Computed values

r2SCAN + spin-orbit coupling gives K2NaOI (P4/mmm) a r2SCAN gap with the coupling of 1.79 eV.
r2SCAN + spin-orbit coupling gives monoclinic RhScCl<sub>6</sub> (C2) a r2SCAN gap with the coupling of 2.09 eV.
r2SCAN + spin-orbit coupling gives trigonal Pb<sub>3</sub>Zn<sub>3</sub>WO<sub>14</sub>P<sub>2</sub> (P321) a r2SCAN gap with the coupling of 3.46 eV.
r2SCAN + spin-orbit coupling gives monoclinic C<sub>4</sub>H<sub>6</sub>S<sub>4</sub> (P2<sub>1</sub>/c) a r2SCAN gap with the coupling of 1.06 eV.
r2SCAN + spin-orbit coupling gives monoclinic C<sub>8</sub>H<sub>8</sub>CdN<sub>6</sub>S<sub>2</sub> (P2<sub>1</sub>/c) a r2SCAN gap with the coupling of 4.60 eV.
r2SCAN + spin-orbit coupling predicts that monoclinic WCa<sub>3</sub>O<sub>6</sub> (P2<sub>1</sub>/c) has a r2SCAN gap with the coupling of 3.56 eV. When WCa3O6 (P21/c) is measured, the band gap is 3.6 eV (powder, diffuse reflectance).
r2SCAN + spin-orbit coupling predicts that Na3LiCe3S8 (R-3m) has a r2SCAN gap with the coupling of 0.79 eV.
r2SCAN + spin-orbit coupling predicts that RbAg2PS4 (I-42m) has a r2SCAN gap with the coupling of 1.61 eV.
r2SCAN + spin-orbit coupling gives triclinic Mg<sub>5</sub>Al(OH)<sub>13</sub>·4H<sub>2</sub>O (P1) a r2SCAN gap with the coupling of 3.92 eV.
r2SCAN + spin-orbit coupling predicts that orthorhombic C<sub>3</sub>H<sub>5</sub>KN<sub>2</sub>O<sub>5</sub> (Pnnm) has a r2SCAN gap with the coupling of 3.50 eV.
r2SCAN + spin-orbit coupling predicts that Ba8In8O19 (Cm) has a r2SCAN gap with the coupling of 1.86 eV.